First-principles data

When Y2CuAuO4 in P-6m2, No. 187 (at 300 kelvin) is calculated with r²SCAN, the upper cut-off frequency enclosing 50% of the integrated spectral thermal conductivity κ(ω) is 47 1/cm and the upper cut-off frequency enclosing 90% of the integrated spectral thermal conductivity κ(ω) is 182 1/cm.
When LaPaN2Te in I4mm, No. 107 is calculated with r2SCAN shifted to the HSE06 gap, the calculated E_onset − Eg is 0.07 eV, the photon energy at which the direct absorption coefficient reaches 10 μm⁻¹ is 2.43 eV, the direct contribution to the absorption coefficient at 589 nm is 1.0 per μm and the ideal solar cell efficiency η (thickness L = 0.5 μm, direct absorption) is 19.8 %.
We ran r²SCAN on TlPtBiO6 in P312, No. 149 (biaxial ε∥ = +1.6%, (10-10) plane) and found that its mean density of states in a window of roughly ±0.2 eV centred on EF is 0.168 states/eV per atom, its energy relative to the unstrained structure is 3.675 meV atom⁻¹ and its average in-plane normal stress (+ tensile, − compressive) is 2.947 GPa.
When ε-GaSe (0001)/MoO3 (100) is calculated with r2SCAN+rVV10, the work of separation (WoS) is 0.179 J/m2, the shortest nearest-neighbor distance across the interface is 3.17 angstrom and the dipole-induced potential shift at the interface is -1.25 eV.
When Cd replacing Ag (Cd_Ag) in Pt3Ag in I4/mmm, No. 139 (1/8 substitution) is calculated with GGA-PBEsol, the mean density of states in a window of roughly ±0.4 eV centred on EF is 1.066 states/eV per atom.
When Ta6Ni7 in R-3m, No. 166 is calculated with EAM (force field) (remark: without LO-TO splitting), the top zone-centre optical mode is 360 1/cm.
We ran HISS on MgYZn2 in Fm-3m and found that its atomic volume is 19.9 A^3/atom.
When ZnCrO(PO4) in C2/c, No. 15 is calculated with r2SCAN+U, the energy above the ground-state hull is 54 meV atom⁻¹ and the mass per unit volume is 4.22 g/cm^3.
We ran r2SCAN+SOC on electrons in tetragonal YOF in P4/nmm and found that its S at carrier concentration 1e+18 cm⁻³ and T = 600 K is -510 μV K⁻¹, its S at carrier concentration 1e+19 cm⁻³ and T = 600 K is -314 μV K⁻¹ and its S at carrier concentration 1e+20 cm⁻³ and T = 600 K is -136 μV K⁻¹.
When AgBiS2 in R-3m is calculated with r2SCAN+rVV10 shifted to the HSE06 gap, the refractive index for 589 nm light polarised normal to the c axis is 3.22 and the RI at 589 nm (along c) is 3.17.
We ran r²SCAN on Na6(PO4)2·H2O in C2/c and found that its electron Fröhlich parameter αe is 3.69, its binding energy of the electron polaron is 196 meV, its polaron effective mass m*p (electron) is 1.1 m₀ and its average longitudinal optical (LO) phonon energy is 50 meV.
We ran r²SCAN on La3CoSn2 in Pnma and found that its magnetic moment on the cobalt atom is 1.57 μB.
When As2Te2S in P2_1/c, No. 14 is calculated with r2SCAN+rVV10, the mass per unit volume is 5.14 g/cm^3, the energy above the convex hull of competing phases is 14 meV atom⁻¹ and the atomization energy per atom is 2.90 eV atom⁻¹.
When electrons as charge carriers in BaAl2Te4 in Cccm, No. 66 is calculated with r2SCAN+SOC, the S at carrier concentration 1e+18 cm⁻³ and T = 600 K is -443 μV K⁻¹, the S at carrier concentration 1e+19 cm⁻³ and T = 600 K is -250 μV K⁻¹ and the S at carrier concentration 1e+20 cm⁻³ and T = 600 K is -95 μV K⁻¹.
When AgSnO(AsO4) in C2/c, No. 15 is calculated with r²SCAN, the electron Fröhlich parameter αe is 1.61, the binding energy of the electron polaron is 82 meV, the polaron effective mass m*p (electron) is 0.43 m₀, the hole Fröhlich coupling constant is 5.26, the E_bind of the hole polaron is 281 meV and the hole effective mass including the polaron correction is 16 m₀.
We ran r²SCAN on Pd12PtSb3 in P4/mmm, No. 123 and found that its palladium 4d density of states at the Fermi energy per eV per palladium atom is 0.24, its platinum 5d density of states at the Fermi energy per eV per platinum atom is 0.75, its antimony 5s density of states at the Fermi energy per eV per antimony atom is 0.031 and its antimony 5p density of states at the Fermi energy per eV per antimony atom is 0.20.
When BaSF6 in C2 is calculated with HISS+SOC, the calculated Eg is 6.96 eV.
When Ni4PdSe8 in C2/m, No. 12 is calculated with HSE, the calculated Eg is 0.00 eV.
When Al replacing Ta (Al_Ta) in cubic KTaO3 (1/8 substitution) is calculated with LAK (remark: doubtful: it includes the strain energy of another functional's geometry), the ΔE_sub is 6.09 eV.
We ran r2SCAN+SOC on La10ZnAgPb6 in P-31m, No. 162 and found that its mean density of states in a window of roughly ±0.4 eV centred on EF is 1.005 states/eV per atom.
When α-Pt2Si (ε_[001] = +2%, uniaxial) is calculated with rMS-RPBEl, the atomic volume is 15.4 A^3/atom. When unstrained Pt2Si (I4/mmm) is measured, the volume is 15.49 Å³/atom (diffraction).
We ran MACE-MPA-0 (machine-learned potential) on TiWAl6 in C2/m, No. 12 (ε_[100] = -0.5%, uniaxial) and found that its atomic volume is 14.9 A^3/atom.
We ran r²SCAN on ZrTi2Au6 in C2/m, No. 12 and found that its worst-axis resistivity scaling figure of merit ρ0 × λ is 31.6 ×10⁻¹⁶ Ω m².
We ran r²SCAN on BaSc2Ge3O10 in P2_1/m, No. 11 and found that its B/G ratio is 2.01, its longitudinal sound velocity vL is 5.75 km/s, its transverse elastic wave velocity vt is 3.14 km/s, its mean sound speed is 3.51 km/s, its Debye temperature is 441 K and its minimal lattice thermal conductivity (k_min) is 1.2 W/(m K).